Calculated properties

Silicon on the aluminum site (Si_Al) in Y3Al5O12 garnet (24d site (0.38, 0, 0.25)) was studied in DD-RSH-CAM (remark: further charges may be stable), where its FWHM at 300 K of the luminescence from hole capture by a centre of charge 0 equals 0.67 eV. glassy SiO2–Al2O3 (71 mol% SiO2, 29 mol% Al2O3) was studied in r²SCAN+rVV10 (remark: a learned potential made the glass), where its Cahill minimum lattice thermal conductivity at 300 K equals 1.2 W m-1 K-1, its Cahill-Pohl minimum thermal conductivity at high temperature equals 1.4 W m-1 K-1, its longitudinal speed of sound equals 6.43 km/s and its shear sound velocity equals 3.68 km/s. tetragonal Nb6NiPd (I4/mmm, No. 139) was studied in r2SCAN, where its E_form equals -0.05 eV atom⁻¹. WSe2(0001) with a MgTiO3(01-12) overlayer, fit 2 was studied in r²SCAN+rVV10, where its ideal work of separation (W_sep) equals 0.413 J m-2, its shortest nearest-neighbor distance across the interface equals 3.00 Å and its interfacial dipole shift equals 0.190 eV. Within r²SCAN+rVV10, triclinic ZnC6H2O4N2·2H2O (P-1, No. 2) is found to have a 45 component of the elastic stiffness tensor in Voigt notation of -7.4 GPa, a 46 component of the elastic stiffness tensor in Voigt notation of -3.7 GPa and a 56 component of the elastic stiffness tensor in Voigt notation of 6.9 GPa. Within HSE06, cubic BaSrAgBi (F-43m, No. 216) (biaxially strained by +4.5% in the (111) plane) is found to have a calculated minimum direct band gap of 0.446 eV, a strain energy Es of 23.02 meV/atom and a mean in-plane stress (negative in compression) of 2.166 GPa. Within MACE-MPA-0 (machine-learned potential), rhombohedral CuIn2PtO6 (R3, No. 146) (remark: without LO-TO splitting) is found to have a maximum zone-center phonon frequency (no LO-TO splitting) of 542 1/cm. Within HSE06, a sulfur–tellurium defect pair (S_P–Te_P) in zinc-blende GaP (remark: the host may rearrange around S_P–Te_P(0)) is found to have an E_bind for Fermi level at the conduction band minimum (> 0 is attractive) of 0.83 eV and an E_bind for neutral pair from neutral constituents (> 0 is attractive) of 0.83 eV. Within r2SCAN, orthorhombic LiSi3N4 (Cmc21, No. 36) is found to have a compression modulus of 163 GPa. Within r²SCAN + spin-orbit coupling, orthorhombic YMnGa4 (Pmma, No. 51) is found to have an anisotropy constant K of 0.38 MJ/m³ and a magnetocrystalline anisotropy energy of 0.25 meV per magnetic atom. monoclinic Sr3CoFeO5 (Cm, No. 8) was studied in r²SCAN+U, where its D_calc equals 5.27 g/cm³ and its formation energy with respect to competing phases equals 56 meV/atom. Within PBEsol, beta-CuCNS (P63mc, No. 186) (-2.4% [1-100] uniaxial strain, lateral dimensions fixed) is found to have a calculated minimum direct band gap of 2.346 eV. In experiments on CuCNS (rhombohedral beta-CuCNS, R3m), the smallest direct gap is 3.84 eV (film, UV-vis absorption). monoclinic LiUO2(BO3) (P21/c, No. 14) was studied in HSE06, where its calculated smallest direct gap equals 3.95 eV, its calculated E_gap with SO coupling equals 3.77 eV and its calculated smallest direct gap including spin–orbit coupling (SOC) equals 3.77 eV. tetragonal MoMnAs (P4/nmm, No. 129) (uniaxially strained by +1.5% along [100]) was studied in PET-OMat-S (machine-learned potential), where its strain energy Es equals 0.486 meV/atom and its σ_uniaxial (tensile > 0) equals 0.686 GPa. Within r2SCAN, monoclinic Gd3Si2O6Cl5 (C2/m, No. 12) is found to have a net magnetization of 0.00 μB/atom. Within r²SCAN+U, MnV4O12 (C2) is found to have a valence-band separation Ev1 − Ev2 within the VBM spin channel of 0.09 eV. Within PBEsol, cubic Bi12SnO20 (I23, No. 197) (-3.6% [111] uniaxial strain, lateral dimensions fixed) (remark: without LO-TO splitting) is found to have a maximum zone-center phonon frequency (no LO-TO splitting) of 631 1/cm. tetragonal La2MgNi4Ga3 (P-4m2, No. 115) was studied in r2SCAN, where its width of the hyperbolic region equals 0.00 eV and its average interband dielectric loss factor ε″ over the 800–2500 nm band equals 37. C40 NbGe2 (600 K) was studied in r2SCAN (remark: metallic, and in good metals electrons carry most of the heat; by r2SCAN, their part is 13 W/(m K) at 300 K; the lattice part leaves out scattering by electrons, so may be too high), where its lattice thermal conductivity κL equals 4.9 W m-1 K-1, its κ_lat without phonon-isotope scattering equals 5.1 W m-1 K-1, its κ_lat (grain size 100 nm) equals 3.7 W m-1 K-1, its lattice thermal diffusivity equals 1.9 mm²/s, its constant-volume volumetric heat capacity ρc_v equals 2.52 MJ/(m³ K) and its heat-capacity-weighted anharmonic phonon linewidth as a percentage of frequency equals 0.96. monoclinic Ca2Ir3O8 (C2/m, No. 12) was studied in r2SCAN, where its effective mass of electrons along the crystallographic b axis equals 1.8 m0, its me* at 4° from c equals 3.4 m0 and its me* at 4° from the (100) plane normal equals 17 m0. Within r²SCAN+rVV10, monoclinic NaTl2YCl6 (P21/c, No. 14) is found to have a hull distance of 12 meV/atom, an atomisation energy per atom of 3.83 eV atom⁻¹, a D_calc of 4.35 g/cm³ and a DFT+SOC formation energy of -1.990 eV atom⁻¹. Within HSE06, rhombohedral Li3Ti4PdPt3In3Sn (R3m, No. 160) is found to have a calculated band gap of 1.04 eV. Within r2SCAN, cubic LiTaIr2 (Fm-3m, No. 225) is found to have an absorption cross section per unit volume of a small sphere in water from 400 to 700 nm of 12 μm²/μm³ and an absorption cross section per unit volume of a small sphere in water from 700 to 1350 nm of 2.9 μm²/μm³. Within r2SCAN, orthorhombic Sr2VN3 (Cmcm, No. 63) is found to have an effective mass of electrons of 0.55 m0.